Reported measurements

compound, source, volume of the unit cell [Å³]
"Sr4Al6SO12 (I-43m, Z = 2, powder X-ray diffraction)", experimental, 793
"HoSnPd (Pnma, Z = 4, diffraction)", experimental, 256
"Te (hexagonal (A8), P3121, 3 atoms per cell, 293 K)", experimental, 102
"K2LiGaF6 (Fm-3m, 40 atoms per cell, powder X-ray diffraction)", experimental, 506
"AsSe (P21/c, Z = 16, diffraction)", experimental, 852
"NaNdH2S2O9 (P3121, Z = 3, 296 K, diffraction)", experimental, 541
"Hg2GeSe4 (low-temperature tetragonal, I-4, 14 atoms per cell, 150 K)", experimental, 362
"BaNdSn2S6 (Pmc21, 40 atoms per cell, 153 K, diffraction)", experimental, 938
"NdTiGe (P4/nmm, 6 atoms per cell, powder X-ray diffraction)", experimental, 133
"CS2 (Cmce, 12 atoms per cell, single crystal, 143 K, single-crystal X-ray diffraction)", experimental, 315
"TaAlCo2 (Fm-3m, 16 atoms per cell, powder, X-ray diffraction)", experimental, 209
"Ba3InIr2O9 (hexagonal perovskite (6H type), P63/mmc, 30 atoms per cell, 300 K, neutron powder diffraction)", experimental, 427
"Ni3Si (Cu3Au type, Pm-3m, 4 atoms per cell)", experimental, 43
"PH4I (P4/nmm, 12 atoms per cell)", experimental, 186
"ScTeO3F (Pnna, Z = 8, 293 K, diffraction)", experimental, 701
"TiS3 (P21/m, Z = 2, 293 K, diffraction)", experimental, 145
"K2LiH6N3 (P42/m, Z = 4, diffraction)", experimental, 553
"Li3Sb (α, D0_18, P63/mmc, 8 atoms per cell)", experimental, 159
"Ba2V3HO9 (P21/m, 30 atoms per cell, 293 K, diffraction)", experimental, 408
"Li2TiGeO5 (P4/nmm, Z = 2, X-ray powder diffraction)", experimental, 194
"Rb2RhF6 (trigonal, P-3m1, 9 atoms per cell, X-ray diffraction)", experimental, 146
"NpCuPO (P4/nmm, Z = 2, 100 K, diffraction)", experimental, 117
"ZrV2 (MgCu2 type (C15), Fd-3m, 24 atoms per cell)", experimental, 413
"Al2ZnO4 (Fd-3m, Z = 8, diffraction)", experimental, 530
"BaSiPd (P213, 12 atoms per cell)", experimental, 296
"C10H7F2IN2O (P-1, 46 atoms per cell, 150 K, diffraction)", experimental, 547
"Ho2Ni3B6 (Cmmm, 22 atoms per cell, single crystal, 300 K, single-crystal X-ray diffraction)", experimental, 232
"LiMn2O4 (Fd-3m, Z = 8, diffraction)", experimental, 562
"CoAl2O4 (spinel, Fd-3m, Z = 8, powder, XRD Rietveld refinement)", experimental, 531
"HfPbS3 (Pnma, 20 atoms per cell, diffraction)", experimental, 468
"Au (fcc, Fm-3m, 4 atoms per cell, not marked as room temperature, probably low temperature)", experimental, 67
"CoMnVAl (F-43m, Z = 4, powder, room-temperature XRD refinement)", experimental, 196